First-principles data

We ran DFT-r2SCAN on Zr2Pd3ZnIn2 (P-4m2, #115) and found that its volume per atom is 18 Å³/atom.

When zinc-blende InP (F-43m) (-0.75% biaxial strain in the (111) plane) is calculated with GFN1-xTB (tight binding), the volume per atom is 26 Å³/atom. Experimentally, unstrained InP (F-43m) has a volume of 25.03 Å³/atom (diffraction).

We ran DFT-r2SCAN on beta-cristobalite silica (I-42d, #122) (-4.5% equibiaxial strain in (110)) and found that its volume per atom is 14 Å³/atom. Experimentally, unstrained SiO2 (P3221) has a volume of 12.57 Å³/atom (diffraction).

When MgZnAl4O8 (F-43m, #216) is calculated with PET-OMAD-S (machine-learned potential), the volume per atom is 10 Å³/atom.

We ran DFT (LDA) on alpha-molybdenum ditelluride (+3.6% uniaxial strain parallel to [1-100]) and found that its volume per atom is 25 Å³/atom. Experiment gives unstrained MoTe2 (P63/mmc) a volume of 24.96 Å³/atom (diffraction).

When TcSn2 (I4/m, #87) is calculated with DFT-r2SCAN, the volume per atom is 20 Å³/atom.

We ran DFT-PBEsol on B2 rhodium aluminide (under 4.5 GPa pressure) and found that its volume per atom is 13 Å³/atom.

When NaWO3(OH)·H2O (P2_1, #4) is calculated with r2SCAN+rVV10, the volume per atom is 10 Å³/atom.

When TiTaCN (P4/mmm, #123) is calculated with DFT-PBE, the volume per atom is 10 Å³/atom.

When scheelite-type lanthanum arsenate is calculated with DFT-r2SCAN, the volume per atom is 13 Å³/atom.

When SrCuScS3 (Cmcm) is calculated with vdW-DF3-opt2, the volume per atom is 20 Å³/atom.

When Ba2Rh4CdGa (P-3m1, #164) is calculated with r2SCAN+rVV10, the volume per atom is 24 Å³/atom.

When K2UTiO6 (Fm-3m, #225) is calculated with DFT-r2SCAN, the volume per atom is 13 Å³/atom.

When TaOs (P4/nmm, #129) is calculated with DFT-PBE, the volume per atom is 16 Å³/atom.

We ran PBE+D3 on Li2O (Fm-3m) (-1% biaxial strain in the (001) plane) and found that its volume per atom is 8 Å³/atom. In experiments on unstrained Li2O (Fm-3m), the volume is 8.22 Å³/atom (diffraction).

When ruthenium aluminide (P3m1, #156) is calculated with DFT-r2SCAN, the volume per atom is 14 Å³/atom. In the lab, RuAl (Pm-3m) shows a volume of 13.39 Å³/atom (diffraction).